EuAu5 [P6/mmm] by GGA-PBEsol → lattice constant a 5.526 Å, lattice constant c 4.617 Å [experiment: a = 5.576, c = 4.575 Å (diffraction)]
hcp Hf [#194] by r²SCAN → lattice constant a 3.195 Å, lattice constant c 5.031 Å, density 13.33 g/cm³, mean distance to the nearest neighbour 3.119 Å [experiment: a = 3.2, c = 5.08 Å (hcp), density 13.29 g/cm³]
ilmenite-type LiNbO3 [R-3], Co substituting for Li, 25% Co by r²SCAN → lattice constant a 5.215 Å, lattice constant c 14.06 Å, mean distance from the doped site to its 6 nearest neighbours 2.145 Å, change in volume per atom -0.843 %
Cd₅ZnS₅Se [#146] by r²SCAN → lattice constant a 7.153 Å, lattice constant c 20.21 Å
Zr₆Al₂P [#157] by r²SCAN → lattice constant a 7.588 Å, lattice constant c 3.697 Å
CdSiP2 [I-42d], at 2 GPa by r²SCAN → lattice constant a 5.654 Å, lattice constant c 10.38 Å, density 4.053 g/cm³, mean distance to the nearest neighbour 2.315 Å, shortest distance from Si to its first shell of neighbours 2.237 Å, longest distance from Si to its first shell of neighbours 2.237 Å [experiment: CdSiP2 (I-42d) at ambient pressure: density 3.998 g/cm³ (X-ray); CdSiP2 (chalcopyrite, I-42d) at ambient pressure: a = 5.678, c = 10.431 Å (298 K)]
GaAlPAs [#25], at 1.5 gigapascals by GGA-PBEsol → lattice constant a 3.908 Å, lattice constant b 3.911 Å, lattice constant c 5.526 Å, density 3.983 g/cm³, mean distance to the nearest neighbour 2.379 Å, shortest distance from Ga to its first shell of neighbours 2.365 Å
AuTeI [#14] by r2SCAN0 → lattice constant a 7.774 Å, lattice constant b 7.796 Å, lattice constant c 7.236 Å, cell angle β 106.94 degrees [experiment: a = 7.313, b = 7.624, c = 7.255 Å (crystal structure determination, on the paper's own axes)]
TaMo₃Se₈ [#187], bromine substitutional on selenium (Br_Se) (site 4 of 4), 1 of 24 replaced by r2SCAN+D3(BJ) → lattice constant a 3.347 Å, lattice constant c 25.82 Å, mean distance from the doped site to its 3 nearest neighbours 2.631 Å, change in volume per atom 0.017 %
In₃Sn [#221] by GGA-PBEsol → lattice constant a 4.690 Å, density 7.457 g/cm³, mean distance to the nearest neighbour 3.316 Å
TiNbRu₂Co₂ [#44] by r²SCAN → lattice constant a 4.773 Å, lattice constant b 4.979 Å, lattice constant c 6.923 Å, density 9.302 g/cm³, mean distance to the nearest neighbour 2.535 Å, shortest distance from Ti to its first shell of neighbours 2.778 Å
Rb2SrCaAsP [Pm], +1.5% uniaxial strain along [100] by HSE → lattice constant a 8.008 Å, lattice constant b 5.238 Å, lattice constant c 10.47 Å, density 3.058 g/cm³, mean distance to the nearest neighbour 3.147 Å, shortest distance from As to its first shell of neighbours 3.048 Å